Computed values

When tetragonal magnesium hydride is calculated with r²SCAN+rVV10, the energy of formation is -0.3 eV/atom. In experiments on it, the formation enthalpy is -76.1 kJ/mol. We ran DFT (r2SCAN) on ZnCr5S8 (#119) and found that its energy of formation is -1.0 eV/atom. When Ba2TbNbO6 (I4/m) is calculated with r²SCAN0, the energy of formation is -3.4 eV/atom. We ran hybrid DFT (HSE06) on Ti5CuNi2 (#139) and found that its energy of formation is 0.0 eV/atom.